r2SCAN meta-GGA predicts that TmCd2 (P6/mmm) has an absorptive part of the interband relative permittivity at 0.5 eV of 18, an absorptive part of the interband relative permittivity at 0.75 eV of 13, an absorptive part of the interband relative permittivity at 1 eV of 17, an absorptive part of the interband relative permittivity at 1.25 eV of 21, an absorptive part of the interband relative permittivity at 1.5 eV of 20 and an absorptive part of the interband relative permittivity at 2 eV of 11.
r2SCAN meta-GGA gives NbPd9Zn2 (P4/mmm) an elastic constant C11 of 227 GPa, an elastic constant C12 of 158 GPa, an elastic constant C13 of 156 GPa, an elastic constant C33 of 215 GPa, an elastic constant C44 of 89.6 GPa and an elastic constant C66 of 84.9 GPa.
r2SCAN meta-GGA predicts that CrMnCo2 (P4/mmm) has a d ln M/d ln V of 0.88 and a bulk modulus B of 139 GPa.
r2SCAN meta-GGA gives Co4Ir5 (Immm) a largest sphere-integrated spin magnetisation of 1.91 μB and an energy of the lowest competing magnetic order relative to the lowest altermagnetic order of -69 meV per magnetic atom.
r2SCAN meta-GGA gives Cu2TlGaSe4 (I-42m) (remark: without LO-TO splitting) a top zone-centre optical mode of 251 cm-1.
r2SCAN meta-GGA predicts that melt-quenched amorphous La0.38Hf0.26Si0.19Al0.17O1.72 (remark: a learned potential made the glass) has a DC dielectric constant of 15.543.
Experimentally, C16H8N2 (P-1) at ambient pressure has a volume of 10.38 Å³/atom (103 K, diffraction). r2SCAN+D3(BJ) predicts that C16H8N2 (P-1) (at a pressure of 4 GPa) has a cell volume per atom of 9 Å^3/atom.
phonons alone in r2SCAN, at 300 K predicts that Cu3InS4 (I-42m) has an electronic mean free path ℓ at room temperature calculated with r²SCAN of 6.3 nm.
rVV10 predicts that TaNbPdSe6 (Cm) (at the lattice parameters of TaNbPdS6) has a near-Fermi-level density of states (DOS, window half-width ≈ 0.2 eV) of 0.215 states/eV per atom.
r2SCAN meta-GGA gives EuMn2As2 (P-3m1) an absorptive part of the interband relative permittivity at 3 eV of 10 and an absorptive part of the interband relative permittivity at 5 eV of 7.7.
r2SCAN meta-GGA predicts that Zr3NbC4 (R-3m) (remark: metallic, and in good metals electrons carry most of the heat) has a B/G ratio of 1.34, a v_l of 8.55 km s⁻¹, a transverse sound velocity of 5.23 km s⁻¹, an average sound velocity of 5.78 km s⁻¹, a Debye temperature (Θ_D) of 740 K and a minimum lattice thermal conductivity of 2.0 W/m-K.
r2SCAN meta-GGA predicts that LaPtZn2Si (Imm2) has a La 5d partial density of states at the Fermi level per eV per La atom of 0.95, a La 4f partial density of states at the Fermi level per eV per La atom of 0.085, a Pt 5d partial density of states at the Fermi level per eV per Pt atom of 0.29, a Zn 3d partial density of states at the Fermi level per eV per Zn atom of 0.015 and a Si 3p partial density of states at the Fermi level per eV per Si atom of 0.38.
r2SCAN+rVV10 with HSE06 band edges gives Sc(0001)/Si2N2O(110) a Schottky barrier to the conduction band of 2.91 eV.
r2SCAN meta-GGA predicts that Nb2Co2GaBi (I-42d) (at 300 K) has a phonon thermal conductivity of 12 W/m-K, an isotopically pure lattice thermal conductivity of 12 W/m-K, a lattice thermal conductivity at a grain size of 100 nm of 7.2 W/m-K, a lattice thermal diffusivity of 5.4 mm²/s, a ρc_v of 2.27 MJ/(m³ K) and a heat-capacity-weighted phonon–phonon linewidth in per cent of frequency of 0.55.
r2SCAN meta-GGA gives Ca2ZnOsO6 (P2_1/c) a calculated band gap in the presence of spin-orbit coupling of 0.00 eV.
r2SCAN meta-GGA predicts that Ce2Ni3ZnSi4 (P-4m2) has a ρλ product along the least favorable axis of 34.2 ×10⁻¹⁶ Ω m².
r2SCAN+rVV10 gives ErMg(100) [Pm-3m] deposited on Co(100) [Fm-3m] a separation work of 3.20 J m-2, a shortest interatomic distance across the interface of 2.52 angstrom and a ΔΦ (ErMg relative to Co) of -1.42 eV.
r2SCAN meta-GGA predicts that BiAl(BO3)2 (C2) has an E_above_hull of 26 meV/atom, a cohesive energy of 5.99 eV atom⁻¹, a ρ of 4.35 g cm⁻³ and a formation energy per atom including spin-orbit coupling of -2.411 eV atom⁻¹.
PBEsol+DMFT predicts that a neutral iron-on-sulfur antisite (Fe_S) in eldfellite (NaFeS2O8) (36-atom simulation cell) (remark: not the ground state) has a largest screened d-shell local moment in the paramagnetic phase of 4.676 μB and a max. instantaneous d moment of 4.709 μB.
r2SCAN+rVV10 gives SbTeI (C2/m) (temperature: 300) a c-axis κ_lat at room temperature from first-principles Boltzmann transport (r²SCAN) of 0.70 W/m-K.
r2SCAN+rVV10 with HSE06 band edges predicts that F on Se's site in HgZnSe2 (Pna21) (site 4a at 0.07 0.61 0.65, in the growth that favours it most) has a ΔE_f(q = +1) with the Fermi energy at the VBM of 0.22 eV and a ΔE_f(q = -1) with the Fermi energy at the VBM of 2.07 eV.
r2SCAN meta-GGA gives La3Mg2Au3In (Amm2) a cell volume per atom of 25 Å^3/atom.
r2SCAN meta-GGA gives SrSnB2S6 (R-3) an EFG tensor eigenvalue V_zz for Sr of -5.22 ×10²¹ V/m², an EFG asymmetry parameter η at the Sr site of 0.00, a modulus of the strontium nuclear quadrupole coupling e²Qq/h of 38.5 MHz, a highest NQR transition frequency for Sr of 6.41 MHz, an EFG tensor eigenvalue V_zz for Sn of 0.074 ×10²¹ V/m² and an EFG asymmetry parameter η at the Sn site of 0.00.
r2SCAN+U gives MgNb4VO12 (P1) a rigidity modulus of 60.6 GPa, a tensile modulus of 153 GPa, a Poisson's ratio of 0.27, a ρ of 4.87 g cm⁻³, a bulk modulus B of 106 GPa and a universal anisotropy factor A_U of 0.35.